monoclinic HfO2 (P21/c), Ba on Hf's site next to N on O's site by r²SCAN (remark: the host may rearrange around Ba_Hf(0)) => binding energy (positive if they attract) (Ba_Hf(0) + N_O(+2) → Ba_Hf–N_O(+2)) 3.07 eV
Li$_2$CaHfF$_8$ (I-4) by r²SCAN (remark: signs depend on the cell's orientation) => electrons' part of the Pockels coefficient (r51) 0.13 pm/V, electrons' part of the Pockels coefficient (r13) 0.13 pm/V, electrons' part of the Pockels coefficient (r63) 0.05 pm/V, electrons' part of the Pockels coefficient (r41) 0.05 pm/V
CdZnS2 (Pna21) by r²SCAN shifted to the HSE06 gap => refractive index at 589 nm (along a) 2.39, refractive index at 589 nm (along b) 2.41, refractive index at 589 nm (along c) 2.41
Ba$_2$Sb$_2$Te (I4/mmm) by r²SCAN+rVV10 => electrons per atom (filled shells, Ba 5p) 6.0, band centre from the Fermi level (filled shells, Ba 5p) -13.85 eV, electrons per atom (filled shells, Sb 5s) 1.8, band centre from the Fermi level (filled shells, Sb 5s) -8.87 eV, electrons per atom (filled shells, Sb 5p) 3.8, electrons per atom (filled shells, Te 5s) 1.9
MgZr$_3$N (Pmmm) by r²SCAN => states at the Fermi level 0.48 per eV per atom
Cd$_2$Si$_2$AsP$_3$ (C2), O at the P position, Wyckoff position 4c at (0.25, 0.24, 0.3), growth conditions giving the defect its lowest formation energy by r²SCAN with HSE06 band edges => formation energy with Fermi level in mid gap 2.02 eV
ScPd$_{15}$Cu$_4$ (P4/mmm) by r²SCAN => formation energy -0.2 eV/atom
orthorhombic lanthanum yttriate (Pnma), La interstitial by r²SCAN with HSE06 band edges => unpaired electrons (charge +3) 0.00, unpaired electrons (charge +2) 1, unpaired electrons (charge +1) 0.00, unpaired electrons (charge 0) 1, unpaired electrons (charge -1) 0.00, unpaired electrons (charge -3) 0.00
MgNi$_7$B$_3$ (I4$_1$/amd) by r²SCAN => mean Bader charge (Mg) 1.63 e, mean Bader charge (Ni) -0.10 e, mean Bader charge (B) -0.31 e
Sc$_3$Zr$_3$MnSb$_2$ (P-62m) by r²SCAN => elastic constant (C11) 148 GPa, elastic constant (C12) 71.8 GPa, elastic constant (C13) 61.8 GPa, elastic constant (C33) 75.3 GPa, elastic constant (C44) 58.8 GPa
Sn$_3$SbI$_5$Cl$_4$ (P-1) by HSE06+D3 => theoretical least direct gap 2.95 eV, theoretical band gap with spin-orbit coupling 2.72 eV, density 4.39 g/cm³, energy above competing phases 60 meV/atom
rutile tin(IV) oxide, under uniaxial strain of +1.6% in the [110] direction by rigid-ion Morse (force field) => volume 12 Å³/atom; vs measured: unstrained SnO2 (P42/mnm): volume = 11.97 Å³/atom (diffraction)
HfTaCuGeSi2S (P4/nmm) by r²SCAN => volume 15 Å³/atom
Cs$_2$CuCl$_4$ (caesium tetrachlorocuprate) (Pnma) by revPBE+D3 => volume 34 Å³/atom; vs measured: volume = 32.88 Å³/atom (diffraction)
C$_{13}$H$_9$BrN$_2$O$_2$ (P2$_1$) by r²SCAN+rVV10 => energy above hull 339 meV/atom, cohesive energy 5.17 eV/atom, density 1.86 g/cm³
hexagonal Y2O2S (P-3m1), Cr on Y's site by r²SCAN with HSE06 band edges => zero phonon line (electron capture at charge 0) 2.17 eV, relaxation energy (electron capture at charge 0) 1.07 eV, mean phonon energy (electron capture at charge 0) 54 meV, lower bound on the Huang Rhys factor (electron capture at charge 0) 20.0, classical barrier to nonradiative capture (electron capture at charge 0) 0.28 eV, emission peak if radiative (electron capture at charge 0) 1.10 eV
CsInAl$_2$Br$_8$ (R-3) by r²SCAN => r2SCAN gap without the coupling 3.94 eV
BaCaPt$_8$B$_2$ (P6/mmm) by r²SCAN => formation energy -0.7 eV/atom
InGa3O6 (Cm) by HSE => theoretical band gap 3.4 eV; vs measured: In0.5Ga1.5O3 (alloy, monoclinic beta-Ga2O3 type (dominant), C2/m): band gap = 4.55 eV (film)
MnGe (P4/mmm) by r²SCAN => volume 15 Å³/atom
Ga$_5$AlSb$_4$As$_2$ (P3m1) by r²SCAN => lowest optical phonon at the zone centre (negative if imaginary) 31.71 cm⁻¹
Co2FeSe4 (C2/m) by r²SCAN => volume 17 Å³/atom
Dy$_2$O$_2$S (dysprosium oxysulfide) (P-3m1), electrons by r²SCAN + spin-orbit coupling => highest power factor over relaxation time (300 K) 6.6 ×10¹⁰ W/(m K² s), highest power factor over relaxation time (600 K) 19 ×10¹⁰ W/(m K² s), highest power factor over relaxation time (900 K) 37 ×10¹⁰ W/(m K² s)
BaNi$_3$Ge$_2$ (P6$_3$/mmc) by r²SCAN => interband ε2 (0.5 eV) 42, interband ε2 (0.75 eV) 22, interband ε2 (1 eV) 20, interband ε2 (1.25 eV) 16, interband ε2 (1.5 eV) 12, interband ε2 (2 eV) 10
Ba$_2$NiSi$_3$ (Fmmm) by r²SCAN => elastic constant (C44) 30.4 GPa, elastic constant (C55) 42.3 GPa, elastic constant (C66) 29.4 GPa
YSiO (R-3m) by r²SCAN => gap slope with pressure -10.0 meV/GPa, theoretical gap slope with log volume 1.12 eV, theoretical least direct gap slope with log volume -0.96 eV, hydrostatic bulk modulus 113 GPa
FePd6Al (Cmmm) by r²SCAN => mean Bader charge (Fe) 0.84 e, mean Bader charge (Pd) -0.46 e, mean Bader charge (Al) 1.90 e
Ca4Ta2O9 (P21/c), F on O's site, site 4e at 0.2 0.7 0.63, in the growth that favours it most by r²SCAN with HSE06 band edges (remark: further charges may be stable) => formation energy with Fermi level in mid gap -0.81 eV
ThPuO$_4$ (R-3m) by r²SCAN shifted to the HSE06 gap => onset of direct absorption at 1 per μm 3.40 eV, theoretical onset above band gap 0.44 eV, onset of direct absorption at 10 per μm 3.48 eV, direct absorption at 589 nm 0.00 per μm, efficiency of an ideal solar cell 0.5 μm thick by direct absorption 1.5 %
6H-perovskite Ba$_3$ZnSb$_2$O$_9$, electrons by r²SCAN + spin-orbit coupling => Seebeck coefficient at 600 K (doping 1e+18 per cm³) -441 μV/K, Seebeck coefficient at 600 K (doping 1e+19 per cm³) -249 μV/K, Seebeck coefficient at 600 K (doping 1e+20 per cm³) -92 μV/K
Ca$_4$HfAs$_4$ (R-3m) by r²SCAN => density 4.49 g/cm³, energy above competing phases 205 meV/atom, cohesive energy 4.07 eV/atom
NaSr$_3$OsO$_6$ (R-3c) by r²SCAN => net magnetic moment 0.0 μB/atom